We ran r2SCAN+rVV10 on HfEuSb2 (space group R-3m) and found that its net magnetization is 0.00 μB per atom.
When holes in SrSnP2O8 (space group C2/c) is calculated with r2SCAN + spin-orbit coupling, the thermopower at 600 K for a doping level of 1e+18 cm⁻³ is 727 μV/K, the thermopower at 600 K for a doping level of 1e+19 cm⁻³ is 529 μV/K, the thermopower at 600 K for a doping level of 1e+20 cm⁻³ is 333 μV/K and the thermopower at 600 K for a doping level of 1e+21 cm⁻³ is 155 μV/K.
We ran GAM on a sheet of H3CdSI3 (space group P1) (1 layer) (remark: doubtful: it includes the strain energy of another functional's geometry) and found that its heat of formation is -0.34 eV atom⁻¹.
We ran r2SCAN on Sn9La2Ca (space group P4/mmm) (remark: metallic, and in good metals electrons carry most of the heat) and found that its B/G is 2.14, its longitudinal wave speed cL is 3.59 km s⁻¹, its vt is 1.93 km s⁻¹, its average sound speed v_avg is 2.15 km s⁻¹, its Debye temperature θD is 213 K and its minimal lattice thermal conductivity (k_min) is 0.46 W/(m·K).
When a cubic K2SnCl6(110)/cubic TiPtGe(110) stack is calculated with r2SCAN+rVV10, the work per unit area to separate the interface into two free surfaces is 1.37 J m-2, the shortest nearest-neighbor distance across the interface is 2.28 Å and the interfacial dipole shift is 0.471 eV.
We ran HSE06 on Hf at the Mg position in MgO (space group Fm-3m) and found that its (2+/+) thermodynamic transition level above the valence band edge is 5.57 eV, its (2+/+) thermodynamic transition level below the conduction band edge is 0.98 eV, its (+/0) thermodynamic transition level above the valence band edge is 6.40 eV and its (+/0) thermodynamic transition level below the conduction band edge is 0.14 eV.
We ran HSE06 on LiO8 (space group Cm) (at 3 GPa) (remark: doubtful: it relaxed to a cell whose proportions differ from the given one's by over 8%) and found that its wavenumber of the lowest-lying optical phonon at the Brillouin zone centre (negative if imaginary) is 60.81 1/cm.
We ran r2SCAN on Hg3MgSTe3 (space group Pmm2) and found that its heat of formation is -0.45 eV atom⁻¹.
When PtMg (space group P4/mmm) is calculated with r2SCAN, the ε1 at 633 nm is -9.6 and the absorptive part ε2 of the complex permittivity for 633 nm light is 18.
We ran r2SCAN on ZrRh2Na2O6 (space group C2/m) and found that its VB1–VB2 splitting is 0.11 eV.
When ScTiMo2C3 (space group Cm) is calculated with r2SCAN, the heat of formation is -0.47 eV atom⁻¹.
We ran r2SCAN on Al8Fe4Lu (space group I4/mmm) and found that its shear modulus μ is 90.8 GPa, its Young's modulus of elasticity is 218 GPa, its Poisson coefficient is 0.20, its volumetric mass density is 5.46 g/cm^3, its bulk modulus of elasticity is 122 GPa and its universal anisotropic index is 0.28.
When HfO2 (P21/c) is measured, the band gap is 5.9 eV. When monoclinic HfO2 (space group P21/c) is calculated with G0W0 with the Bethe-Salpeter equation (from r2SCAN), the calculated optical gap E_opt from G_0W_0 plus the Bethe-Salpeter equation is 5.63 eV, the energy of the lowest-lying direct excitonic state at the G₀W₀+BSE level is 5.70 eV and the calculated excitonic binding energy entering the optical bandgap is 0.58 eV.
When a Zn-site vacancy in cubic Ti3Zn2O8 (in the growth that favours it most) is calculated with r2SCAN with HSE06 band edges (remark: further charges may be stable), the defect formation enthalpy with the Fermi energy at midgap is 2.18 eV.
We ran r2SCAN on TiNb4Mn5 (space group P4/mmm) and found that its heat of formation is -0.01 eV atom⁻¹.
We ran AMSET without the carriers' screening of phonons (r2SCAN's bands fitted to HSE06's, with spin-orbit coupling) on BaPo (space group Fm-3m) and found that its relative contribution of polar optical phonons to electron scattering in the pure crystal at 300 K is 99 %, its ratio of the maximum n-type power factor along the best axis to the worst-axis power factor at the same carrier concentration (AMSET, 300 K) is 1.0, its maximum n-type power factor along the best axis at 300 K (AMSET) is 6.6 μW/(cm K²), its electron conductivity σn at 300 K (10¹⁹ electrons/cm³, AMSET) is 50 S/cm and its electron drift mobility μ computed using AMSET at a carrier density of 10¹⁹ cm⁻³ and 300 K is 31 cm² V⁻¹ s⁻¹.